Computed values

Formula, Space group, Case, measured, Theory, Remark, Result
InMg6Ba2(100) surface, C2/m, 21.2 Å thick film, -, HSE06, doubtful: it includes the strain energy of another functional's geometry, specific surface energy 0.5 J/m^2
a-Si0.47B0.34P0.19O1.925, -, -, -, r²SCAN+rVV10, a learned potential made the glass, clamped-ion relative permittivity 2.16; relative permittivity εr (static) 3.93
ordered Rb0.75K0.25InAsH, R3m, -, -, HSE06, -, E_f -0.4 eV per atom
RuRb6F12, R-3, -, -, r²SCAN, -, onset of opposite-spin states below the top of the valence band 0.44 eV; opposite-spin CBM relative to the overall CBM 3.19 eV
AlAu3Cu4, Immm, -, -, r²SCAN, -, "plasma frequency ωp 6.43 eV; vF,rms 9.78 ×10⁵ m/s; bulk resistivity × electron mean free path 12.1 ×10⁻¹⁶ Ω m²; minimum plasma energy ħω_p 5.53 eV; largest principal value of ωp 7.06 eV; electrical resistivity times electron mean free path (ρ·λ) for transport along the best axis 10.3 ×10⁻¹⁶ Ω m²"
CaC, C2/m, -, -, r²SCAN+rVV10, -, "lightness (L*) 74; CIELAB a* -3; b* 47; CIE 1976 a,b chroma 47"
NbNaO2, R3m, -, NbNaO2 (P63/mmc): volume = 11.01 Å³/atom (diffraction), r²SCAN, -, cell volume per atom 11 Å^3/atom
Al2MnCr2Mo, P4mm, -, -, r²SCAN, -, Mo 4d partial density of states at the Fermi level per eV per Mo atom 0.94; Cr 3d partial density of states at the Fermi level per eV per Cr atom 0.38; Mn 3d partial density of states at the Fermi level per eV per Mn atom 0.57; Al 3p partial density of states at the Fermi level per eV per Al atom 0.12
SnCaSr, Pnma, "Ca-site vacancy, optimal growth conditions for forming the defect", -, r²SCAN with HSE06 band edges, -, defect formation energy of the +2 charge state for EF at the valence band edge 2.12 eV; defect formation energy of the 0 charge state for EF at the valence band edge 1.99 eV; defect formation energy of the -1 charge state for EF at the valence band edge 2.00 eV; defect formation energy of the -2 charge state for EF at the valence band edge 2.05 eV
GaCdAsS, R3m, -, -, r²SCAN, -, largest electro-optic tensor element rij 3.04 pm/V; maximum n³r 66.6 pm/V; maximum n³r/ε with ε along the applied field 5.90 pm/V
Lu3BiSn4O14, R-3m, -, -, r²SCAN, -, computed lowest direct bandgap including spin-orbit interaction 3.76 eV
Ag7P, Fm-3m, -, -, r²SCAN, doubtful, DOS near EF (about ±0.2 eV) 0.275 states/eV per atom